Computed values

Compound  Space group  System  Method  Result  experiment
Ta2Te3  C2/m  -  r2SCAN+D3(BJ)  shortest distance from Te to its first shell of neighbours 2.774 Å; longest distance from Te to its first shell of neighbours 2.890 Å  -
SnSb2Te4  R-3m  -  DFT (LDA)  lowest optical phonon at the zone centre (negative if imaginary) 38.57 cm⁻¹  -
half-Heusler PdScSb  F-43m  +1% biaxial strain in the (001) plane  vdW-DF-C09  calculated band gap 0.2 eV  unstrained PdScSb (F-43m): band gap 0.23 eV
ReTlKF6  P-31c  -  DFT (r2SCAN)  volume 19 Å³/atom  -
Eu2ZnGe2OS6  P-421m  -  vdW-DF3-opt2  formation energy -1.3 eV/atom  -
Fdd2 Ag2O3(010) on P-1 HfZrO4(001) [baddeleyite (001)]  -  -  r2SCAN+rVV10  work of separation 1.84 J/m²; shortest distance across 1.96 Å; interface dipole -0.621 eV  -
Rh3Ti2Zr3  Immm  -  DFT (r2SCAN)  Curie Weiss temperature 115 K  -
Mg2Ge  P-62m  -  DFT (r2SCAN)  mean Bader basin volume (Mg) 7.2 Å³; mean Bader basin volume (Ge) 45.3 Å³  -